Simulation summary

Ni4Mn4H [I4/mmm] / r2SCAN meta-GGA / V/N: 11.3 Å³ per atom
half-Heusler titanium nickel tin, at 2.5 GPa / DFT (PBEsol) / V/N: 16.6 Å³ per atom [measured: TiNiSn (F-43m) at ambient pressure: volume = 17.44 Å³/atom (diffraction)]
CaP2N4 [P2_1] / r2SCAN meta-GGA / volumetric mass density: 3.27 g cm⁻³ / formation energy ΔEcp relative to the most competing phases: -164 meV/atom / E_coh: 5.04 eV per atom
CaF2 [Fm-3m], +2% biaxial strain in the (111) plane, other dimensions held / PET-OMat-S (machine-learned potential) / strain energy Es: 5.868 meV/atom / ⟨σ∥⟩ (tension positive): 3.182 GPa
BiFeO3 [Cm] / r²SCAN+U / calculated direct gap Eg^dir: 2.13 eV
MgSn5O6 [Cm], at 3 GPa / PBE+D3(BJ) / lowest zone-center optical phonon frequency (negative if imaginary): 35.20 cm^-1
W2TlNaO8 [I-4] / r2SCAN meta-GGA / calculated Eg: 1.50 eV
lithium metaborate [P2_1] / DD-r²SCANH / calculated Eg: 9.73 eV [measured: LiBO2 (P21/c): optical gap = 7.56 eV (vacuum-UV transmission cutoff)]
NbBiCs2O6 [C2/m] / r2SCAN meta-GGA / V/N: 18.8 Å³ per atom
Rh2Sn3 [P-3m1] / r²SCAN, from the Fermi surface / ⟨ωp⟩: 4.11 eV
TcUB4 [Cmmm] / r2SCAN meta-GGA / absolute spin polarisation at the Fermi level: 0.0 %
iron trigallide [P4_2/mnm] / r2SCAN meta-GGA / V/N: 15.5 Å³ per atom [measured: volume = 16.12 Å³/atom (diffraction)]
ScCuS2 [P3m1] / PBE0 / calculated Eg: 2.50 eV [measured: band gap = 1.8 eV (optical absorption)]
BeErSi [P6_3/mmc] / DFT (PBEsol) / PBEsol orientation-averaged coefficient of linear thermal expansion α at 300 K in the full quasiharmonic approximation: 9.0 ×10⁻⁶ K⁻¹
lithium vanadyl silicate [P4/nmm] / r2SCAN meta-GGA / volumetric mass density: 3.21 g cm⁻³ / formation energy ΔEcp relative to the most competing phases: -7 meV/atom / E_coh: 5.69 eV per atom
cubic FeVSb, on the lattice of NbFeSb / DFT (PBEsol) / net magnetization: 0.00 μB/atom